## Au2AgCuIn2 (P-4m2)
DFT (PBEsol) results
V/N: 20.5 Å3/atom

## Au2Al2SSe3 (C2)
SevenNet-l3i5+D3(BJ) (machine-learned potential) results
V/N: 22.5 Å3/atom

## triclinic Al1 Co2 In1 O8 (P-1, triclinic), FM spin arrangement
DFT (PBEsol) results
V/N: 9.6 Å3/atom

## YPd2Sn (Fm-3m)
DFT (r2SCAN) results
V/N: 19.2 Å3/atom
observed: volume 18.96 Å³/atom (diffraction)

## monoclinic Co2 Cu1 H1 O4 (P21/m, monoclinic)
DFT (r2SCAN) results
V/N: 8.8 Å3/atom

## tetragonal Ba1 S4 Y2 (P-4m2, tetragonal)
r²SCAN+rVV10 results
V/N: 23.6 Å3/atom

## orthorhombic B4 Ca2 N1 O1 Zn4 (Cmmm, orthorhombic)
BEEF-vdW results
V/N: 12.7 Å3/atom

## chalcopyrite CuAlS2 (I-42d)
HSE06+D3 results
V/N: 17.9 Å3/atom
observed: volume 18.38 Å³/atom (diffraction)

## orthorhombic Au2 Br1 Cs3 (Immm, orthorhombic)
DFT (LDA) results
V/N: 42.0 Å3/atom

## monoclinic Ce1 Cr1 O1 Se2 (C2/m, monoclinic)
DFT (r2SCAN) results
V/N: 18.7 Å3/atom

## Rh2WO7 (P21/c)
r²SCAN+rVV10 results
V/N: 11.0 Å3/atom

## rhombohedral Al1 O6 Sn2 Ta1 (R-3, rhombohedral)
DFT (r2SCAN) results
V/N: 12.0 Å3/atom

## rhombohedral C1 Cr1 Ti1 (R3m, rhombohedral)
DFT (r2SCAN) results
V/N: 11.3 Å3/atom

## BaMg3Zn (P21/m)
DFT (r2SCAN) results
V/N: 28.2 Å3/atom

## Pb5HfO8 (P21212)
r²SCAN+rVV10 results
V/N: 17.8 Å3/atom

## Nb2W5 (R-3m)
hybrid DFT (HSE06) results
V/N: 16.3 Å3/atom